{"compound": "NaNbS2", "space_group": "P63/mmc", "system": "-0.5% uniaxial strain along [0001]", "method": "PBE0@PBE", "theoretical band gap [eV]": 1.6}
{"compound": "MnOF", "space_group": "P41212, No. 92", "system": "element: Mn", "method": "PBEsol+U+V (U and V by linear response)", "largest atomic magnetic moment from PBEsol+U+V [μ_B]": 3.44}
{"compound": "Ta3WC2", "space_group": "P3m1, No. 156", "method": "PET-MAD-S 1.6 (machine-learned potential)", "ΔHf [eV/atom]": -0.6}
{"compound": "Sr2Rh3Ag", "space_group": "R-3m, No. 166", "method": "DFT-PBEsol", "mean atomic volume [Å^3/atom]": 19}
{"compound": "(100)-oriented TiMoN surface", "space_group": "Imma, No. 74", "system": "d_slab = 8.3 Å", "method": "DFT-PBEsol", "surface energy per unit area [J m⁻²]": 2.2}
{"compound": "Gd2Ag2Zn", "space_group": "P4/mbm", "method": "DFT-r2SCAN", "maximum atomic magnetic moment μ_max [μ_B]": 7.31, "saturation magnetization [T]": 1.61, "modulus of the electron spin polarization P(EF) [%]": 23, "ferromagnetic stabilization energy relative to the lowest competing magnetic order [meV per magnetic atom]": 40}
{"compound": "CeU2O6", "space_group": "P-1, No. 2", "method": "r2SCAN+U", "mean atomic volume [Å^3/atom]": 14}
{"compound": "Li5BCH2", "space_group": "P-6m2, No. 187", "method": "DFT-r2SCAN", "minimum over directions of the r2SCAN phonon-limited resistivity ρ at 300 K [μΩ·cm]": 12.84}
{"compound": "CuGaO2 with Mg impurities at 10^19.5 cm⁻³, obtained under growth conditions of T = 800 °C, anion share 0.5 and Cu share 1", "method": "HSE06 with PBEsol spin-orbit and vibrational shifts", "acceptor ionisation energy [eV]": 0.452}
{"compound": "W2Ni2OsSi", "space_group": "Cmcm, No. 63", "method": "DFT-r2SCAN", "D_calc [g/cc]": 15.09, "cohesive energy Ec [eV/atom]": 6.55, "density of states at the Fermi level [per eV per atom]": 0.613}
{"compound": "NaCl-type SrS", "system": "+2.4% strain applied along the [111] axis", "method": "DFT-PBEsol", "lattice parameter a [angstrom]": 5.998, "D_calc [g/cc]": 3.686, "mean nearest-neighbour (NN) spacing [angstrom]": 2.999, "shortest Sr–X distance (X in the first shell) [angstrom]": 2.999, "first-shell Sr bond distance (max.) [angstrom]": 2.999, "average lateral strain [%]": -0.666, "experimental value": "unstrained SrS (Fm-3m): a = 6.02 Å (298 K), density = 3.643 g/cm³"}
{"compound": "GaBP2", "space_group": "P3m1, No. 156", "system": "biaxial ε∥ = +3%, (0001) plane", "method": "DFT-PBE", "strain-induced change in total energy [meV per atom]": 20.96, "⟨σ∥⟩ (tension positive) [GPa]": 6.497}
{"compound": "TaRe", "space_group": "P4/nmm, No. 129", "method": "WC", "remark": "doubtful: it includes the strain energy of another functional's geometry", "ΔHf [eV/atom]": -0.1}
{"compound": "ordered Na0.2Li0.8F", "space_group": "I4/mmm, No. 139", "method": "DFT-r2SCAN", "ε∞ (r2SCAN)": 1.94}
{"compound": "KNaV2O6", "space_group": "R-3, No. 148", "method": "DFT-r2SCAN", "high-frequency dielectric constant": 4.32, "lowest zone-centre optical mode frequency [cm⁻¹]": 75, "highest Γ-point phonon frequency including LO–TO splitting [cm⁻¹]": 868, "lowest polar phonon frequency [cm⁻¹]": 116, "static birefringence Δn(0)": 2.74}
{"compound": "BeZnTe2", "space_group": "P-4m2, No. 115", "method": "DFT-PBEsol", "aggregate shear-wave velocity VS [km/s]": 2.357, "Debye temperature ΘD from the average sound velocity [K]": 267.2}
{"compound": "BaSiH6", "space_group": "R-3m, No. 166", "method": "r2SCAN+rVV10", "mean atomic volume [Å^3/atom]": 11}
{"compound": "La3SiBi2", "space_group": "C2/m, No. 12", "method": "DFT-r2SCAN", "D_calc [g/cc]": 6.90, "formation energy ΔEcp relative to the most competing phases [meV per atom]": 139, "cohesive energy Ec [eV/atom]": 4.51, "density of states at the Fermi level [per eV per atom]": 0.72}
{"compound": "LiCoNbVO6", "space_group": "P1, No. 1", "method": "r2SCAN+U", "D_calc [g/cc]": 4.90, "formation energy ΔEcp relative to the most competing phases [meV per atom]": 46}
{"compound": "Na3AuO", "space_group": "Pm-3m, No. 221", "method": "DFT-r2SCAN", "D_calc [g/cc]": 5.01, "formation energy ΔEcp relative to the most competing phases [meV per atom]": 37, "cohesive energy Ec [eV/atom]": 2.82}
{"compound": "GaP", "system": "biaxially strained by +1% in the (001) plane, cell otherwise fixed", "method": "DFT-r2SCAN", "conduction-band effective mass [m_e]": 0.33, "experimental value": "GaP (F-43m): electron mass = 0.25 m_e (n-type, cyclotron mass, B along [100], pulsed-field cyclotron resonance)"}
{"compound": "FePdPt", "space_group": "Imm2, No. 44", "method": "DFT-PBE", "ΔHf [eV/atom]": -0.2}
{"compound": "K2TaNbO6", "space_group": "Pm, No. 6", "system": "biaxial ε∥ = -2.25%, (001) plane", "method": "PET-MAD-S 1.6 (machine-learned potential)", "frequency of the lowest Γ-point optical mode (negative values denote imaginary frequencies) [cm⁻¹]": 88.66}
{"compound": "AlPO4", "space_group": "I-4, No. 82", "method": "vdW-DF-C09", "remark": "doubtful: it relaxed to a cell whose proportions differ from the given one's by over 8%", "mean atomic volume [Å^3/atom]": 13, "experimental value": "AlPO4 (P3221): volume = 12.88 Å³/atom (298 K, diffraction)"}